The first ionization energy is 6.00 eV for Ga and 9.32 eV for At.